First-principles data

crystal  symmetry  case  measured  theory  remark  result
Li3NbO4  Pmn21  electrons in the conduction band  -  HSE06 + spin-orbit coupling  The electrons are so heavy that they may hop rather than move in bands, which the calculation assumes  thermopower at 300 K for a doping level of 1e+18 cm⁻³ -728 uV/K; thermopower at 300 K for a doping level of 1e+19 cm⁻³ -530 uV/K; thermopower at 300 K for a doping level of 1e+20 cm⁻³ -333 uV/K; thermopower at 300 K for a doping level of 1e+21 cm⁻³ -150 uV/K
Nb5Co4P4  I4/m  -  -  r²SCAN  -  magnetic moment 0.37 μB per atom
MgZn6Te7  R3m  -  -  GGA-PBEsol  -  conduction-band effective mass 0.09 m_0
Ag2Au2Zn7  Imm2  -  -  r²SCAN  -  average QTAIM charge of Ag -0.21 e; average QTAIM charge of Au -0.91 e; average QTAIM charge of Zn 0.32 e
Ca8AuZn2  C2/m  -  -  r²SCAN  -  number of electrons in occupied 5d states per Au atom 9.8; Au 5d-band center vs. E_F (occupied states) -4.62 eV; number of electrons in occupied 3d states per Zn atom 10; Zn 3d-band center vs. E_F (occupied states) -7.02 eV
Y2MnGe4O12  Cmme  -  -  r²SCAN+U  -  energy separation to the next valence band of the same spin 1.18 eV
BaO  P63mc  -  -  r²SCAN  -  magnetic moment 0.00 μB per atom
YSc3C2Te2  P3m1  -  -  r²SCAN  -  bulk elastic modulus 102 GPa
InAl2As2Bi  P3m1  on the lattice of InAl2As2Sb  -  GW (G0W0@HSE06)  -  calculated E_g^dir 0.792 eV
alpha-Co2Si  -  -  volume 10.89 Å³/atom (diffraction)  PBE+D3  -  average volume per atom 10.3 Å³/atom
Te2Se(11-20) slab  R3m  terminated by half a plane of Te2Se over Te2Se, from the bulk band edges  -  HSE  -  surface ionization potential 5.47 eV
rock-salt AgBr  -  -  formation enthalpy -100 kJ/mol (NaCl type)  LAK  -  formation enthalpy -0.61 eV atom⁻¹
C14H28CoN2O12  P-1  -  -  r²SCAN+U+rVV10 shifted to the HSE06 gap  -  refractive index at 589 nm in a direction 41° from the b axis 1.50; n (λ = 589 nm, E at 30° to a) 1.75; principal refractive index at 589 nm (axis inclined 21° to c) 1.81
Ti4MnRh5  P4/mmm  -  -  r²SCAN  -  mean imaginary part of the interband dielectric function from 800 to 2500 nm 30
C12H11BrN2O  P-1  -  -  r²SCAN+rVV10  -  number of electrons in occupied 2p states per N atom 3.4; normalized first moment of the occupied N 2p projected density of states about the VBM -3.73 eV; number of electrons in occupied 4p states per Br atom 5.0; normalized first moment of the occupied Br 4p projected density of states about the VBM -2.87 eV
Mg2SeBr2  R-3m  -  -  r²SCAN+rVV10  -  formation enthalpy -1.61 eV atom⁻¹
ZrTi2NiPd3As4  Pm  -  -  r²SCAN  -  average QTAIM charge of Zr 1.73 e; average QTAIM charge of Ti 1.45 e; average QTAIM charge of Ni -0.13 e; average QTAIM charge of Pd -0.46 e; average QTAIM charge of As -0.78 e
CuZn23Mo7TcN32  Cm  -  -  r²SCANh  -  calculated energy gap including spin-orbit interaction 1.89 eV; formation energy ΔE_cp relative to the most competing phases 15 meV atom⁻¹
MgPtZn3  P21/m  -  -  r²SCAN  metallic, and in good metals electrons carry most of the heat  bulk-to-shear modulus ratio 2.18; longitudinal wave velocity 4.06 km s⁻¹; transverse acoustic velocity 2.16 km s⁻¹; average sound velocity 2.42 km s⁻¹; θ_Debye 287 K; amorphous limit of the lattice thermal conductivity 0.74 W m⁻¹ K⁻¹
cubic WO3  -  electrons in the conduction band  -  r²SCAN + spin-orbit coupling  The undoped crystal's own electrons and holes change the coefficient by 10 μV/K or more up to 10¹⁹ per cm³ at 900 K, and the second set's often at heavier doping and lower temperature too. Those values hang on the gap, and on giving electrons and holes the same relaxation time. r2SCAN usually makes a gap too narrow. HSE06 gives these bands a gap of 1.51 eV  thermopower at 600 K for a doping level of 1e+18 cm⁻³ -556 uV/K; thermopower at 600 K for a doping level of 1e+19 cm⁻³ -372 uV/K; thermopower at 600 K for a doping level of 1e+20 cm⁻³ -210 uV/K; thermopower at 600 K for a doping level of 1e+21 cm⁻³ -79 uV/K
Sc2Hf2Zr(10-11) slab  R-3m  8.2 Å film  -  r²SCAN  -  D(E) averaged from about 0.2 eV below to about 0.2 eV above E_F 1.385 states/eV per atom
amorphous Si33.33O66.67 (at.%)  -  Cl interstitial (Cl(i)), mean over sites  -  HSE  this method missed its lab check; a learned potential made the glass; HSE06 spreads holes too much in silica; only 1 of 6 sites gave a value  vertical level position in the gap measured from E_V, charge change 0 to +1 -0.53 eV; vertical CTL (0 → +1) depth from the CBM 8.01 eV
SrPtZn2  Cmcm  -  -  r²SCAN  -  N(E_F) with SOC 0.46 per eV per atom
Ra2Sn  Pnma  -  -  the study of doping limits (r²SCAN, against HSE06's band edges)  -  E_CBM − E_pin for n-type doping -0.86 eV; p-type pinning level E_pin − E_VBM -0.42 eV